Simulation summary

MnCl2 (R-3m) was studied in PBE, where its average volume per atom equals 27 Å3/atom.
When AlN (2H, P63mc) at ambient pressure is measured, the thermal conductivity is 2.85 W/(cm K). When AlN (P63mc) at ambient pressure is measured, the thermal conductivity is 170 W/(m K) (packaging material) and the thermal conductivity is 170 W/(m K) (packaging ceramic). Within PET-OMAD-S (machine-learned potential), wurtzite AlN (P63mc) (pressure: 4.5 GPa) is found to have a direction-averaged lattice contribution to the thermal conductivity at room temperature of 342.4 W/(m·K), a κL perpendicular to c at room temperature of 355.8 W/(m·K), a lattice thermal conductivity κL along c at room temperature of 315.6 W/(m·K) and a mean κ_lat of the monoisotopic crystal at room temperature of 342.9 W/(m·K).
Within AM05, Sr2HfRuO6 (I4/m) (remark: doubtful: it includes the strain energy of another functional's geometry) is found to have a formation energy of -2.6 eV per atom.
Ti2FeNiSb2 (P-4m2) was studied in r²SCAN, where its density ρ equals 7.41 g/cm³ and its atomization energy per atom equals 4.54 eV per atom.
Within PBEsol, NbMo2 (P-3m1) is found to have an electronic density of states near the Fermi level (within about 0.2 eV) of 0.534 states/eV per atom, a Fermi velocity averaged over the Fermi surface of 7.576 10⁵ m/s, a modulus of rigidity (Hill average) of 103.9 GPa, a VRH-averaged elastic modulus E of 273.4 GPa, an elastic stiffness constant C11 of 384.3 GPa and an elastic stiffness constant C12 of 172.1 GPa.
Within r²SCAN, B2NP (P3m1) is found to have an a of 2.890 Å, a lattice constant c of 4.857 Å, a density ρ of 3.147 g/cm³, a mean nearest-neighbour (NN) spacing of 1.697 Å, a min. N–1NN distance of 1.601 Å and a longest N–X distance (X = first-shell neighbor) of 1.741 Å.
LiAlS2 (P41212) was studied in r²SCAN, where its total magnetic moment per atom equals 0.0 Bohr magnetons per atom.
Within r²SCAN+U, Cs3V4F12 (R3m) is found to have a density ρ of 4.31 g/cm³ and an energy relative to the most stable decomposition products of 60 meV/atom.
As measured, BeSe (F-43m) has a smallest direct gap of 5.5 eV (zincblende, direct gap at zone centre). Within AM05, zinc-blende BeSe (F-43m) is found to have a computed min. direct gap of 4.383 eV.
Ti4RuB2 (Cmmm) was studied in r²SCAN, where its total magnetic moment per atom equals 0.0 Bohr magnetons per atom.
Hg3MnSe4 (P-43m) was studied in r²SCAN, where its highest magnetic moment on any atom equals 4.28 μB, its magnetization equals 0.00 T and its energy advantage of parallel spin alignment over the best alternative arrangement equals -18 meV per magnetic atom.
Within HSE (33% exact exchange) defect energies in mass action, a crystal of GaAs with beryllium doping of 10^16.4 per cm³, thermally annealed at 400 °C following 500 °C growth at anion share 0.5 under hydrogen at 10^−1 bar is found to have a log10 hole carrier concentration (cm-3) of 16.39 and a thermodynamic supersaturation of -0.880 eV.
Within PBEsol, LiMgAg (I4mm) is found to have a density ρ of 4.49 g/cm³ and a total DOS at the Fermi energy of 0.35 per eV per atom.
Within LDA, MgCN2 (R-3m) is found to have a directionally averaged hole effective mass (harmonic mean) of 1.263 m_0.
Er4Y3Ir2Po2 (Imm2) was studied in r²SCAN, where its average volume per atom equals 27 Å3/atom.
Experiment gives unstrained LiCl (NaCl structure, Fm-3m) a band gap of 9.4 eV. B1 LiCl (biaxially strained by -1.5% in the (110) plane) was studied in PBE, where its computed band gap Eg equals 6.5 eV.
RbAuF2 (I4/mcm) was studied in r²SCAN, where its density ρ equals 6.60 g/cm³, its energy relative to the most stable decomposition products equals 116 meV/atom and its atomization energy per atom equals 3.30 eV per atom.
Within r²SCAN, HfFeSn (F-43m) is found to have a density ρ of 9.75 g/cm³, an energy relative to the most stable decomposition products of 129 meV/atom, an atomization energy per atom of 4.90 eV per atom and a total DOS at the Fermi energy of 0.38 per eV per atom.
Within r²SCAN+rVV10, CsBa2HfS4Cl (I4/mcm) is found to have an average volume per atom of 30 Å3/atom.
Within PBEsol, WTiC (R3m) (remark: doubtful: the cell is unstable against strain in DFT) is found to have an elastic stiffness constant C11 of 370.1 GPa, an elastic stiffness constant C12 of 153.2 GPa, an elastic stiffness constant C13 of 178.3 GPa, an elastic stiffness constant C33 of 360.2 GPa and an elastic stiffness constant C44 of -56.05 GPa.
Within r²SCAN, NaMn2SbTe (I41md) is found to have a highest magnetic moment on any atom of 4.18 μB, a magnetization of 0.00 T and an energy advantage of parallel spin alignment over the best alternative arrangement of -344 meV per magnetic atom.
RbNaSiO3 (P21) was studied in r²SCAN+rVV10, where its formation energy equals -2.6 eV per atom.
Pb3Ti2O7 (I4/mmm) (in the unit cell of Pb3Zr2O7) was studied in LAK, where its computed min. direct gap equals 2.311 eV.
In experiments on CsCu2I3 (Cmcm), the volume is 34.94 Å³/atom (diffraction). CsCu2I3 (F-43m) was studied in r²SCAN+rVV10, where its average volume per atom equals 37 Å3/atom.